Calculated properties

Task: estimate the r2SCAN meta-GGA result for Sr₅(BO₃)₃Br in C222₁, orthorhombic (remark: without LO-TO splitting).
Answer: ω_max(Γ) 1304 cm-1

Task: estimate the r2SCAN meta-GGA result for B2 ZrCo (remark: without LO-TO splitting).
Answer: ω_max(Γ) 194 cm-1

Q: What does HSE06 hybrid DFT give for CuNbO3 in C2/m (remark: without LO-TO splitting)?
A: The ω_max(Γ) is 926 cm-1.

Task: estimate the r2SCAN meta-GGA result for BaBiO₂(NO₃) in Cm, monoclinic (remark: without LO-TO splitting).
Answer: ω_max(Γ) 1419 cm-1

Q: What does r2SCAN meta-GGA give for Ga₂SSe₂ in Cc, monoclinic (remark: without LO-TO splitting)?
A: The ω_max(Γ) is 391 cm-1.

Q: What does PET-OMat-S (machine-learned potential) give for Sr₆CTeCl₆ in P4/mmm, tetragonal (remark: without LO-TO splitting)?
A: The ω_max(Γ) is 484 cm-1.

Q: What does r2SCAN+rVV10 give for cotunnite (PbCl2) in Pnma (remark: without LO-TO splitting)?
A: The ω_max(Γ) is 226 cm-1.

Task: estimate the EAM (force field) result for Ag₂Au in I4/mmm, tetragonal ((001) in-plane biaxial strain of +3%) (remark: without LO-TO splitting).
Answer: ω_max(Γ) 151 cm-1

As measured, Ge3Si7 (alloy, Fd-3m) has a highest zone-centre phonon of 499 cm⁻¹ (film, Raman).
Task: estimate the MACE-MPA-0 (machine-learned potential) result for Ge₃Si₇ in R3m, rhombohedral ((0001) in-plane biaxial strain of +0.75%) (remark: without LO-TO splitting).
Answer: ω_max(Γ) 410 cm-1

Task: estimate the DFT (PBEsol) result for Zn₂SnSiN₄ in I-4, tetragonal ((001) in-plane biaxial strain of +2%) (remark: without LO-TO splitting).
Answer: ω_max(Γ) 763 cm-1

Q: What does r2SCAN meta-GGA give for YRu₂Ge₂ in I4/mmm, tetragonal (remark: without LO-TO splitting)?
A: The ω_max(Γ) is 294 cm-1.

Task: estimate the MACE-MPA-0 (machine-learned potential) result for Ti₇Sn in I4/mmm, tetragonal (remark: without LO-TO splitting).
Answer: ω_max(Γ) 233 cm-1

Task: estimate the r2SCAN meta-GGA result for K₂Na₂CeO₄ in C2/m, monoclinic (remark: without LO-TO splitting).
Answer: ω_max(Γ) 516 cm-1

Task: estimate the DFT (PBEsol) result for GeAs₂ in Pa-3, cubic (remark: without LO-TO splitting).
Answer: ω_max(Γ) 246 cm-1

Q: What does r2SCAN meta-GGA give for Ti₃Mo₂Cu in P4/mmm, tetragonal (remark: without LO-TO splitting)?
A: The ω_max(Γ) is 287 cm-1.

Q: What does r2SCAN meta-GGA give for TiZrC in P3m1, trigonal (remark: without LO-TO splitting)?
A: The ω_max(Γ) is 575 cm-1.

Task: estimate the HSE06 hybrid DFT result for Cs₂AgSnBr₅Cl in I4mm, tetragonal (remark: without LO-TO splitting).
Answer: ω_max(Γ) 190 cm-1

Task: estimate the r2SCAN meta-GGA result for Bi4V2O11 in Cm (remark: without LO-TO splitting).
Answer: ω_max(Γ) 954 cm-1

Task: estimate the PET-MAD-S 1.6 (machine-learned potential) result for Ti2Mg in Cmcm (remark: without LO-TO splitting).
Answer: ω_max(Γ) 306 cm-1

Q: What does SevenNet-0+D3(BJ) (machine-learned potential) give for BeS in P-3m1, trigonal ((0001) in-plane biaxial strain of -1%) (remark: without LO-TO splitting)?
A: The ω_max(Γ) is 567 cm-1.

Task: estimate the DFT (PBEsol) result for TaNbNiAl₅ in Pmm2, orthorhombic (remark: without LO-TO splitting).
Answer: ω_max(Γ) 390 cm-1

Q: What does r2SCAN meta-GGA give for BaAg2 in P6/mmm (remark: without LO-TO splitting)?
A: The ω_max(Γ) is 128 cm-1.

Q: What does MACE-MPA-0 (machine-learned potential) give for Pb₂Ge₃C in P3m1, trigonal (remark: without LO-TO splitting)?
A: The ω_max(Γ) is 451 cm-1.

Q: What does SevenNet-0 (machine-learned potential) give for Cs₂AgCuTe₂ in P-6m2, hexagonal (remark: without LO-TO splitting)?
A: The ω_max(Γ) is 155 cm-1.

Q: What does DFT (PBEsol) give for Ta₅VCN₂ in P3m1, trigonal (remark: without LO-TO splitting)?
A: The ω_max(Γ) is 681 cm-1.

Q: What does DFT (PBEsol) give for TaTiW₂Co₈ in P3m1, trigonal (remark: without LO-TO splitting)?
A: The ω_max(Γ) is 404 cm-1.

Q: What does HISS give for TiOs₂Si in Fm-3m, cubic (remark: without LO-TO splitting)?
A: The ω_max(Γ) is 332 cm-1.

Task: estimate the r2SCAN+D3(BJ) result for BiSb₃S₂Te₄ in R3m, rhombohedral (remark: without LO-TO splitting).
Answer: ω_max(Γ) 225 cm-1

Task: estimate the DFT (PBEsol) result for BaCdIn₃ in I4mm, tetragonal (remark: without LO-TO splitting).
Answer: ω_max(Γ) 158 cm-1

Q: What does GFN1-xTB (tight binding) give for GaAl₄BAs₆ in Cm, monoclinic (remark: without LO-TO splitting)?
A: The ω_max(Γ) is 536 cm-1.

Q: What does r2SCAN meta-GGA give for ScTaN₂O in Pmc2₁, orthorhombic (constrained to the YTaN₂O lattice) (remark: without LO-TO splitting)?
A: The ω_max(Γ) is 942 cm-1.

Task: estimate the PET-OMat-S (machine-learned potential) result for TiRuCoP₂ in I-4m2, tetragonal (remark: without LO-TO splitting).
Answer: ω_max(Γ) 550 cm-1